Calculated properties

Compound, Symmetry, System, Method, Remark, Result, experiment
Pt₂TaS₆, "C2/m, no. 12", -, r²SCAN+rVV10, "doubtful: the cells may differ in a second way, such as a distortion that only some of them made, so their differences needn't come from the stated change", lattice constant a 11.63 Å; lattice constant c 9.853 Å; β of the conventional cell 116.1 °, -
Ta₄Nb₄NiPd₃, "I4mm, no. 107", -, r²SCAN, -, lattice constant a 4.633 Å; lattice constant c 18.53 Å; density 12.30 g/cm³; mean distance to the nearest neighbour 2.722 Å; shortest distance from Nb to its first shell of neighbours 2.797 Å; longest distance from Nb to its first shell of neighbours 3.306 Å, -
Sn5SiGe6, P3m1, -3% biaxial strain in the (0001) plane, r²SCAN, -, lattice constant a 4.139 Å; lattice constant c 21.23 Å; density 5.576 g/cm³; mean distance to the nearest neighbour 2.521 Å; shortest distance from Si to its first shell of neighbours 2.496 Å; longest distance from Si to its first shell of neighbours 2.604 Å, -
Ni₄CuAgIn₆, "P2/m, no. 10", +1.6% uniaxial strain along [100], r²SCAN, -, lattice constant a 5.342 Å; lattice constant b 8.841 Å; lattice constant c 5.327 Å; density 8.299 g/cm³; mean distance to the nearest neighbour 2.650 Å; shortest distance from In to its first shell of neighbours 2.633 Å, -
In3S4, Fd-3m, -, r²SCAN, -, lattice constant a 11.05 Å; density 4.651 g/cm³; mean distance to the nearest neighbour 2.588 Å; shortest distance from S to its first shell of neighbours 2.554 Å; longest distance from S to its first shell of neighbours 2.674 Å, a = 10.724 Å (diffraction)
Mg₆RhAg, "I4/mmm, no. 139", -, r²SCAN, -, lattice constant a 4.592 Å; lattice constant c 14.54 Å; density 3.862 g/cm³; mean distance to the nearest neighbour 2.828 Å; shortest distance between two atoms 2.751 Å, -
ordered WS₀.₅Se₁.₅, "Pmm2, no. 25", "As atom occupying a Se lattice site (site 1 of 3), 1 in 12", r²SCAN+D3(BJ), -, lattice constant a 3.270 Å; lattice constant b 12.83 Å; lattice constant c 5.662 Å; mean distance from the doped site to its 3 nearest neighbours 2.524 Å; change in volume per atom -0.496 %, -
ScFeAl2, Cmcm, spins ferromagnetic, GGA-PBEsol, -, lattice constant a 3.810 Å; lattice constant b 9.355 Å; lattice constant c 7.022 Å; density 4.107 g/cm³; mean distance to the nearest neighbour 2.500 Å, -
Al, Fm-3m, -, r²SCAN, -, lattice constant a 3.989 Å; density 2.823 g/cm³; mean distance to the nearest neighbour 2.821 Å, "a = 4.04 Å, density 2.698 g/cm³ (at STP)"
Tl₃SeO₄F, "I4/mcm, no. 140", -1.2% uniaxial strain along [001], r²SCAN, -, lattice constant a 7.585 Å; lattice constant c 11.69 Å; density 7.655 g/cm³; mean distance to the nearest neighbour 2.159 Å; shortest distance from O to its first shell of neighbours 1.661 Å; longest distance from O to its first shell of neighbours 1.661 Å, -
Na₂ZnSn₂S₆, "Fdd2, no. 43", -, GGA-PBEsol, -, lattice constant a 12.977 Å; lattice constant b 23.403 Å; lattice constant c 7.268 Å, "a = 12.951, b = 23.58, c = 7.285 Å (293 K, diffraction, on the paper's own axes)"
Cd3ZnSTe3, R3m, -, r²SCAN, -, lattice constant a 4.433 Å; lattice constant c 43.65 Å; density 5.483 g/cm³; mean distance to the nearest neighbour 2.660 Å, -
MgCd₂S₃, "Immm, no. 71", "Se atom occupying a S lattice site (site 2 of 2), 1 in 15", r²SCAN, -, lattice constant a 3.814 Å; lattice constant b 5.400 Å; lattice constant c 11.46 Å; mean distance from the doped site to its 6 nearest neighbours 2.768 Å; change in volume per atom 0.934 %, -
PdNiSn, "P6̄2m, no. 189", -, r²SCAN, -, lattice constant a 7.081 Å; lattice constant c 3.242 Å; density 10.04 g/cm³; mean distance to the nearest neighbour 2.597 Å; shortest distance between two atoms 2.551 Å, -
CsCl-type cobalt monosilicide, "Pm3̄m, no. 221", -, r²SCAN, -, lattice constant a 2.762 Å; density 6.856 g/cm³; mean distance to the nearest neighbour 2.392 Å; shortest distance from Co to its first shell of neighbours 2.392 Å; longest distance from Co to its first shell of neighbours 2.392 Å, CoSi (P213): density 6.57 g/cm³
Cd₄HgS₄Te, "Cm, no. 8", -, HSE, -, lattice constant a 14.13 Å; lattice constant b 4.270 Å; lattice constant c 10.44 Å; density 5.504 g/cm³; mean distance to the nearest neighbour 2.582 Å; β of the conventional cell 119.7 °, -
α-silver gallium oxide, -, at 2.5 GPa, r²SCAN, -, lattice constant a 2.973 Å; lattice constant c 18.57 Å; density 7.343 g/cm³; mean distance to the nearest neighbour 2.015 Å; shortest distance from Ga to its first shell of neighbours 1.990 Å; longest distance from Ga to its first shell of neighbours 1.990 Å, "AgGaO2 (3-layer polytype, R-3m) at ambient pressure: a = 2.989, c = 18.534 Å (powder)"
Nowotny–Juza lithium zinc phosphide, -, -, vdW-DF-cx, -, lattice constant a 5.704 Å, a = 5.76 Å (filled zincblende)
MnCuCo₄Sn₂, "P4/mmm, no. 123", -0.75% biaxial strain in the (001) plane, GGA-PBEsol, -, lattice constant a 3.887 Å; lattice constant c 13.47 Å; density 9.656 g/cm³; mean distance to the nearest neighbour 2.558 Å; shortest distance from Sn to its first shell of neighbours 2.556 Å; longest distance from Sn to its first shell of neighbours 2.749 Å, -
Pb₃Sn₂S₃Se₂, "R3m, no. 160", at 1 GPa, r²SCAN, -, lattice constant a 4.212 Å; lattice constant c 51.58 Å; density 6.997 g/cm³; mean distance to the nearest neighbour 2.947 Å; shortest distance from Se to its first shell of neighbours 2.996 Å; longest distance from Se to its first shell of neighbours 3.043 Å, -
caesium arsenide (Cs₃As), "P6₃cm, no. 185", -, AM05, -, lattice constant a 10.870 Å; lattice constant c 11.249 Å, "a = 10.783, c = 11.147 Å (293 K, diffraction)"
CsKBi3, Fmmm, -, r²SCAN, -, lattice constant a 9.114 Å; lattice constant b 11.35 Å; lattice constant c 17.85 Å; density 5.749 g/cm³; mean distance to the nearest neighbour 3.330 Å, -
ordered GaP₀.₂₅As₀.₇₅, "Pm, no. 6", "Ge atom occupying an As lattice site (site 5 of 6), 1 in 12", r²SCAN, -, lattice constant a 6.864 Å; lattice constant b 3.959 Å; lattice constant c 13.22 Å; mean distance from the doped site to its 4 nearest neighbours 2.417 Å; change in volume per atom 0.108 %, -
lithium trivanadate (LiV₃O₈), "P2₁/m, no. 11", -, vdW-DF2, -, lattice constant a 6.801 Å; lattice constant b 3.607 Å; lattice constant c 12.072 Å; cell angle β 104.42 degrees, -
GeBi₄Se₇, "P3̄m1, no. 164", "Sn atom occupying a Bi lattice site (site 2 of 2), 1 in 12", r²SCAN+rVV10, -, lattice constant a 4.108 Å; lattice constant c 22.78 Å; mean distance from the doped site to its 6 nearest neighbours 2.889 Å; change in volume per atom -0.660 %, -
Au₇InSn₂Sb₂, "Fmmm, no. 69", "Ag atom occupying an Au lattice site (6-fold site), 1 in 14", r²SCAN, -, lattice constant a 5.831 Å; lattice constant b 5.838 Å; lattice constant c 32.66 Å; mean distance from the doped site to its 6 nearest neighbours 2.861 Å; change in volume per atom 0.340 %, -
Mg₅Au₃, "Cmmm, no. 65", -, r²SCAN, "doubtful: the k-mesh, or the interpolation on it, may be too coarse", lattice constant a 6.982 Å; lattice constant b 9.289 Å; lattice constant c 4.511 Å, -
Ag₂HgGeSSe₃, "Cm, no. 8", +0.5% biaxial strain in the (001) plane, r²SCAN, -, lattice constant a 8.283 Å; lattice constant b 8.342 Å; lattice constant c 7.214 Å; density 6.134 g/cm³; mean distance to the nearest neighbour 2.412 Å; shortest distance from Ag to its first shell of neighbours 2.494 Å, -
Ba₂As, "Pnma, no. 62", -, r²SCAN, -, lattice constant a 8.174 Å; lattice constant b 5.018 Å; lattice constant c 10.82 Å, -
Pb₄CdS₃Se₂, "I4mm, no. 107", +0.75% biaxial strain in the (110) plane, HSE, -, lattice constant a 4.247 Å; lattice constant c 29.95 Å; density 7.348 g/cm³; mean distance to the nearest neighbour 2.804 Å; shortest distance from Se to its first shell of neighbours 2.793 Å; longest distance from Se to its first shell of neighbours 3.363 Å, -
MgTiAg4, Cmmm, -, r²SCAN, -, lattice constant a 4.806 Å; lattice constant b 8.849 Å; lattice constant c 4.827 Å; density 8.147 g/cm³; mean distance to the nearest neighbour 2.808 Å; shortest distance from Ag to its first shell of neighbours 2.803 Å, -
orange mercury(II) iodide, "I4₁/amd, no. 141", -, HSE06+D3, -, lattice constant a 8.931 Å; lattice constant c 25.35 Å; density 5.971 g/cm³; mean distance to the nearest neighbour 2.816 Å; mean spacing of the layers 6.337 Å, "a = 8.786, c = 24.667 Å (200 K, diffraction); HgI2 (α (red, tetragonal), P42/nmc): density 6.3 g/cm³"